Computed values

With HSE06, we obtain for Ti on Hf's site next to interstitial O in HfO2 (Pca21) a (3−/4−) transition level above the valence band of 5.48 eV and a (3−/4−) transition level below the conduction band of 0.60 eV.
Calculations on Ce₃NdY₂N₆ (C2/m, monoclinic) with HSE06 (remark: 4f moments left out) yield a largest unsigned sphere-projected magnetic moment among cerium sites of 0.82 μB.
With PBEsol, we obtain for rosiaite (PbSb₂O₆) (at a pressure of 5 GPa) a mean atomic volume of 13.9 A^3/atom. When PbSb2O6 (P-31m) at ambient pressure is measured, the volume is 14.54 Å³/atom (diffraction).
Calculations on the FeTe₂ (110) surface (Pa3̄, cubic) (outermost layer a half layer of Te, subsurface FeTe and Te) with r2SCAN yield a work function Φ of 4.99 eV.